{"formula": "RbHoO2 (α-NaFeO2 type, R-3m, hexagonal axes, 12 atoms per cell)", "source": "experimental", "unit cell volume": "201.1 Å³, or 16.76 Å³ per atom"}
{"formula": "SrTb2O4 (orthorhombic Pnam, Pnma, 28 atoms per cell, 0.5 K, Pnam setting, neutron powder diffraction)", "source": "experimental", "unit cell volume": "417.5 Å³, or 14.91 Å³ per atom"}
{"formula": "WB (I41/amd, 16 atoms per cell)", "source": "experimental", "unit cell volume": "164.2 Å³, or 10.27 Å³ per atom"}
{"formula": "YMnO3 (hexagonal ferroelectric, P63cm, Z = 6, 293 K, powder neutron diffraction)", "source": "experimental", "unit cell volume": "372.4 Å³, or 12.41 Å³ per atom"}
{"formula": "H4PbC2SO3F (C2/c, 96 atoms per cell, 150 K, diffraction)", "source": "experimental", "unit cell volume": "1065 Å³, or 11.09 Å³ per atom"}
{"formula": "Cr2AgTe4 (Fd-3m, 56 atoms per cell, diffraction)", "source": "experimental", "unit cell volume": "1470 Å³, or 26.25 Å³ per atom"}
{"formula": "SiO2 (Pnnm, Z = 36, 133 K, diffraction)", "source": "experimental", "unit cell volume": "1948 Å³, or 18.04 Å³ per atom"}
{"formula": "CeN (NaCl type, Fm-3m, 8 atoms per cell)", "source": "experimental", "unit cell volume": "126.5 Å³, or 15.81 Å³ per atom"}
{"formula": "Co2MnGe (L2_1 full Heusler, Fm-3m, Z = 4)", "source": "experimental", "unit cell volume": "189.4 Å³, or 11.84 Å³ per atom"}
{"formula": "NdB4 (P4/mbm, Z = 4, diffraction)", "source": "experimental", "unit cell volume": "211.2 Å³, or 10.56 Å³ per atom"}
{"formula": "Nb3Si (Ti3P type, P42/n, Z = 8, powder X-ray diffraction)", "source": "experimental", "unit cell volume": "543 Å³, or 16.97 Å³ per atom"}
{"formula": "Er (hcp, P63/mmc, 2 atoms per cell, single crystal, 293 K, X-ray diffraction)", "source": "experimental", "unit cell volume": "61.55 Å³, or 30.78 Å³ per atom"}
{"formula": "Li7Sn3 (P21/m, 20 atoms per cell, diffraction)", "source": "experimental", "unit cell volume": "367.1 Å³, or 18.36 Å³ per atom"}
{"formula": "Li2Sr3 (P42/mnm, Z = 4)", "source": "experimental", "unit cell volume": "792.6 Å³, or 39.63 Å³ per atom"}
{"formula": "KCuTe (P63/mmc, Z = 2, diffraction)", "source": "experimental", "unit cell volume": "171.4 Å³, or 28.57 Å³ per atom"}
{"formula": "Mn2TiO4 (β, cubic spinel, Fd-3m, Z = 8)", "source": "experimental", "unit cell volume": "653.3 Å³, or 11.67 Å³ per atom"}
{"formula": "NiS (millerite, R3m, hexagonal axes, Z = 9)", "source": "experimental", "unit cell volume": "252.4 Å³, or 14.02 Å³ per atom"}
{"formula": "Ni3TeO6 (R3, hexagonal axes, 30 atoms per cell, 292 K, diffraction)", "source": "experimental", "unit cell volume": "311.2 Å³, or 10.37 Å³ per atom"}
{"formula": "Sb2PbO6 (P-31m, 9 atoms per cell, diffraction)", "source": "experimental", "unit cell volume": "130.4 Å³, or 14.49 Å³ per atom"}
{"formula": "BaSi3SnO9 (P-6c2, Z = 2, diffraction)", "source": "experimental", "unit cell volume": "385.7 Å³, or 13.77 Å³ per atom"}
{"formula": "Dy2Ge2O7 (P41212, Z = 4)", "source": "experimental", "unit cell volume": "579.5 Å³, or 13.17 Å³ per atom"}
{"formula": "PtP2 (C2, Pa-3, Z = 4)", "source": "experimental", "unit cell volume": "184.7 Å³, or 15.39 Å³ per atom"}
{"formula": "Ca2MgSi2O7 (akermanite, P-421m, 24 atoms per cell, powder, XRD Rietveld refinement)", "source": "experimental", "unit cell volume": "307.8 Å³, or 12.82 Å³ per atom"}
{"formula": "ZrTe (P63/mmc, Z = 2, diffraction)", "source": "experimental", "unit cell volume": "89.95 Å³, or 22.49 Å³ per atom"}
{"formula": "V (Im-3m, 2 atoms per cell, 298 K, X-ray diffraction)", "source": "experimental", "unit cell volume": "27.65 Å³, or 13.83 Å³ per atom"}
{"formula": "NiP2Pb2O8 (P21/c, Z = 4, 293 K, diffraction)", "source": "experimental", "unit cell volume": "689.4 Å³, or 13.26 Å³ per atom"}
{"formula": "CeScSi (Ca2As type, I4/mmm, 12 atoms per cell)", "source": "experimental", "unit cell volume": "291.1 Å³, or 24.26 Å³ per atom"}
{"formula": "K2PbS2O8 (R-3m, hexagonal axes, Z = 3, diffraction)", "source": "experimental", "unit cell volume": "535.1 Å³, or 13.72 Å³ per atom"}
{"formula": "Re2S2O13 (Pbcm, Z = 4, 153 K, diffraction)", "source": "experimental", "unit cell volume": "863.6 Å³, or 12.70 Å³ per atom"}
{"formula": "Lu4Ge6Ru7 (Im-3m, Z = 2, diffraction)", "source": "experimental", "unit cell volume": "559.3 Å³, or 16.45 Å³ per atom"}
{"formula": "CeZn5 (P6/mmm, Z = 1, diffraction)", "source": "experimental", "unit cell volume": "108.3 Å³, or 18.06 Å³ per atom"}
{"formula": "LiZnAs (F-43m, Z = 4, powder)", "source": "experimental", "unit cell volume": "209.6 Å³, or 17.47 Å³ per atom"}